Simulation summary

Within DFT (r2SCAN), La3SbO3 (space group C2/m, No. 12) is found to have a bulk modulus of 86 GPa.
Within DFT (r2SCAN), Ba2AuSi2 (space group C2/m, No. 12) is found to have a bulk modulus of 43 GPa.
Within r2SCAN+rVV10, C2H8Cl5Hg2N (space group P21/c) is found to have a bulk modulus of 14 GPa.
VCu3 (space group Pm-3m, No. 221) was studied in MACE-MPA-0 (machine-learned potential), where its bulk modulus equals 124 GPa.
Within DFT (r2SCAN), rock-salt calcium selenide is found to have a bulk modulus of 52 GPa. Measurements on it find a bulk modulus of 51 GPa (equation of state).
Within DFT (PBEsol), ZrWTi2 (space group Fm-3m, No. 225) is found to have a bulk modulus of 147 GPa.
YCo2P2 (space group P4/nmm, No. 129) was studied in DFT (r2SCAN), where its bulk modulus equals 166 GPa.
Within r2SCAN+rVV10, BaCaSi (space group Pnma, No. 62) is found to have a bulk modulus of 34 GPa.
Within SevenNet-l3i5+D3(BJ) (machine-learned potential), LiO2Cl (space group P42/ncm) is found to have a bulk modulus of 17 GPa.
Sc6Ru5Ag (space group P-3m1) was studied in DFT (r2SCAN), where its bulk modulus equals 140 GPa.
Within r2SCAN+rVV10, Nb2AlC MAX phase (space group P6_3/mmc, No. 194) is found to have a bulk modulus of 188 GPa. Experiment gives it a bulk modulus of 165 GPa (sound velocities).
Cd6Co (space group R-3, No. 148) was studied in DFT (PBEsol), where its bulk modulus equals 80 GPa.
Ca7Pt2Au2 (space group Imm2, No. 44) was studied in DFT (r2SCAN), where its bulk modulus equals 45 GPa.
Tl2UTe2O8 (space group P-1, No. 2) was studied in DFT (r2SCAN), where its bulk modulus equals 20 GPa.
C22H17N (space group C2, No. 5) was studied in r2SCAN+rVV10, where its bulk modulus equals 12 GPa.
Within DFT (r2SCAN), calcium scandate (space group Pnma, No. 62) is found to have a bulk modulus of 158 GPa.
Within r2SCAN+rVV10, Rb2TiIBr5 (space group I4mm, No. 107) is found to have a bulk modulus of 16 GPa.
Within DFT (r2SCAN), Zr3Pd4Bi4 (space group P-43m) is found to have a bulk modulus of 98 GPa.
Within DFT (r2SCAN), CsNaC2 (space group Pbcm) is found to have a bulk modulus of 23 GPa.
YScAl4 (space group F-43m, No. 216) was studied in DFT (r2SCAN), where its bulk modulus equals 90 GPa.
Within PET-OMat-S (machine-learned potential), Mg4La2AuAg (space group Pm) is found to have a bulk modulus of 48 GPa.
MgSnBr6 (space group R-3, No. 148) was studied in DFT (r2SCAN), where its bulk modulus equals 26 GPa.
Within hybrid DFT (HSE06), CaLaPdZn2 (space group Imm2, No. 44) is found to have a bulk modulus of 53 GPa.
PtPdGeSi (space group Pm, No. 6) was studied in SevenNet-l3i5 (machine-learned potential), where its bulk modulus equals 141 GPa.